Within HSE06, monoclinic Mn2Co4AlSn (C2/m, #12) (remark: doubtful) is found to have a volume of 14.2 Å³/atom.

rhombohedral LiBaSrO6I (R3, #146) was studied in PBEsol (remark: doubtful), where its hole mass (harmonic mean over directions) equals 1.469 m_e.

Within HSEsol, cubic europium iron garnet (Ia-3d, #230) is found to have a calculated least direct gap of 2.93 eV.

orthorhombic Sr3Pd4P4 (Pmmm, #47) was studied in r2SCAN, where its unscreened plasma energy of free electrons equals 3.10 eV, its least unscreened plasma energy over polarisations equals 2.73 eV, its lowest plasmon equals 14.29 eV, its sunlight absorbed by an opaque piece equals 56 %, its daylight through a 10 nm film equals 49 % and its width of hyperbolic range equals 0.00 eV.

Within r2SCAN, orthorhombic MgNi2H3 (Cmce, #64) is found to have an interband ε2 (3 eV) of 11 and an interband ε2 (5 eV) of 6.6.

Within r2SCAN+rVV10, monoclinic OsSe2Br12 (C2/m, #12) is found to have a distance to the next valence band of its spin of 0.34 eV.

rhombohedral NaLiCa2Cl6 (R3, #146) was studied in r2SCAN+rVV10, where its mean electron effective mass equals 0.49 m_e.

Fe2Pd2Ni3 (C2/m) (+0.8% biaxial strain in the (001) plane) was studied in PBEsol, where its density of states within about 0.2 eV of the Fermi level equals 0.982 states/eV per atom, its spin polarisation near the Fermi level equals -70.74 %, its largest spin moment on one atom equals 2.834 μB, its energy relative to the unstrained cell equals 1.231 meV/atom and its mean in-plane stress, positive in tension equals 2.116 GPa.

Within r2SCAN+rVV10, CdGaSbSe (R3m) (at 600 K) is found to have a lattice thermal conductivity within one 100 nm grain (a) of 2.5 W/(m K), a lattice thermal conductivity within one 100 nm grain (b) of 2.5 W/(m K) and a lattice thermal conductivity within one 100 nm grain (c) of 1.9 W/(m K).

orthorhombic Pd8AuSi2 (Immm, #71) was studied in r2SCAN, where its states at Fermi level with spin-orbit coupling equals 0.37 per eV per atom.

the (100) orthorhombic LaIrIn4 surface (Cmcm, #63) (outermost layer LaIrIn4, subsurface LaIrIn4) was studied in r2SCAN, where its surface energy equals 1.01 J/m2.

Within HSE06, orthorhombic magnesium telluride (Cmc2_1, #36) is found to have a volume of 33.8 Å³/atom. In the lab, MgTe (P63mc) shows a volume of 33.00 Å³/atom (diffraction).